NbAs2 in C2/m, +3% equibiaxial strain in (100) by rev-vdW-DF2 -> volume per atom 19.4 Å³/atom [expt.: unstrained NbAs2 (C2/m): volume 18.01 Å³/atom (295 K, diffraction)]
CuAuSn in I4/mmm, +1.2% uniaxial strain parallel to [100] by SevenNet-l3i5 (machine-learned potential) -> volume per atom 18.9 Å³/atom
InGa4As2Sb3 in R3m, +1.5% uniaxial strain parallel to [0001] by PET-OMat-S (machine-learned potential) -> volume per atom 29.0 Å³/atom
AgAl3As2Te2 in P-4m2 by r2SCAN -> volume per atom 26.6 Å³/atom
Ba2Pd4Sn3Sb in P-4m2 by r2SCAN -> volume per atom 24.6 Å³/atom
MgZnO2 in R3m, -1.5% biaxial strain in the (0001) plane by PBEsol -> volume per atom 11.6 Å³/atom
TaB in Cmcm by optB88-vdW -> volume per atom 11.3 Å³/atom [expt.: volume 11.21 Å³/atom (diffraction)]
Hf3TiN4 in Pmm2 by PBEsol -> volume per atom 10.9 Å³/atom